{"compound": "Co1 Cu1 Ni2", "space_group": "P4/mmm", "system": "(110)-oriented surface, 5.2 Å slab", "method": "HSE06", "remark": "doubtful: the cells may be in different spin or electronic states, so their differences needn't come from the stated change", "net magnetic moment μ [Bohr magnetons per atom]": 0.96}
{"compound": "Li2BaSiTe4", "space_group": "I-42m", "method": "HSE06+D3", "net magnetic moment μ [Bohr magnetons per atom]": 0.00}
{"compound": "I1 N1 U1", "space_group": "P4/nmm", "system": "2D form, 1L", "method": "rVV10+SOC", "net magnetic moment μ [Bohr magnetons per atom]": 0.57}
{"compound": "Au5 Cr1", "space_group": "Amm2", "method": "r²SCAN", "net magnetic moment μ [Bohr magnetons per atom]": 0.00}
{"compound": "Bi2 Na1 S6 U1", "space_group": "R3", "method": "r2SCAN+rVV10", "net magnetic moment μ [Bohr magnetons per atom]": 0.10}
{"compound": "Mn1 Rh5 Ti2", "space_group": "Pbam", "method": "r²SCAN", "net magnetic moment μ [Bohr magnetons per atom]": 0.00}
{"compound": "Ba1 Ce1 Cu1 S2 Te1", "space_group": "Cmcm", "method": "r2SCAN+rVV10", "net magnetic moment μ [Bohr magnetons per atom]": 0.00}
{"compound": "CaScSb", "space_group": "P4/nmm", "method": "r2SCAN+rVV10", "net magnetic moment μ [Bohr magnetons per atom]": 0.00}
{"compound": "Cu2O(SO4)", "space_group": "C2/m", "expt.": "CuS0.5O2.5 (alloy, C2/m): saturation moment per atom 0.0575 μB (along b, 1.5 K, neutron diffraction)", "method": "r2SCAN+D3", "remark": "in its own antiferromagnetic order", "net magnetic moment μ [Bohr magnetons per atom]": 0.00}
{"compound": "In5 P3 Te3", "space_group": "Pmm2", "method": "r2SCANh", "net magnetic moment μ [Bohr magnetons per atom]": 0.00}
{"compound": "beta-Na2CuP2O7", "method": "r²SCAN", "net magnetic moment μ [Bohr magnetons per atom]": 0.00}